DFT results

compound	space group	case	method	remark	result	measured
CoInAlSe₄	I-4	-	SevenNet-0 (machine-learned potential)	-	formation energy -0.51 eV per atom	-
K₂PtRh₂O₆	C2/m	-	DFT (r2SCAN)	-	electron mass (at 4° from a) 1.2 m_e; electron mass (along b) 1.7 m_e; electron mass (at 4° from the normal to the ab plane) 3.3 m_e	-
3C-silicon carbide	F-43m	Al(Si)–B(C) center	DFT (r2SCAN)	-	binding energy (positive if they attract) (Al_Si(-1) + B_C(0) → Al_Si–B_C(-1)) 0.23 eV; binding energy (positive if they attract) (Al_Si(-1) + B_C(-1) → Al_Si–B_C(-2)) -1.04 eV	-
SnGe₃O₆	R3	-	HSE06+BSE	doubtful: the reference from which the result counts may be unsound	binding energy of the lowest direct exciton 0.360 eV	-
TaNb₂MoS₈	Cm	Ta(Nb)⁰ center (site 2 of 2), relative to the pure elements, supercell of 24 atoms	SevenNet-0 (machine-learned potential)	doubtful: it includes the strain energy of another functional's geometry	formation energy -0.17 eV	-
Ca₃AsCl₃	Pm-3m	Se(As) center	r²SCAN+rVV10 with HSE06 band edges	further charges may be stable	transition level above valence band (+1/0) 2.63 eV; transition level below conduction band (+1/0) 0.10 eV	-
Ta₆MnRu	I4/mmm	-	DFT (r2SCAN)	-	field gradient Vzz (Mn) -4.14 ×10²¹ V/m²; field gradient's asymmetry (Mn) 0.00; quadrupole coupling size (Mn) 33.0 MHz; highest NQR line (Mn) 9.91 MHz; field gradient Vzz (Ru) -4.01 ×10²¹ V/m²; field gradient's asymmetry (Ru) 0.00	-
kagome-staircase nickel orthovanadate	-	-	GW (G0W0@r²SCAN)	-	calculated least direct gap 3.27 eV; calculated band gap with spin-orbit coupling 3.27 eV; distance between the two spins' valence tops 0.00 eV; distance between the two spins' conduction bottoms 0.13 eV; quasiparticle weight at valence top 0.68; quasiparticle weight at conduction bottom 0.68	band gap = 2.35 eV (Kagome staircase, commensurate antiferromagnetic state, single crystal, 1.6 K, optical absorption), band gap = 2.29 eV (Kagome staircase, single crystal, 300 K, optical absorption)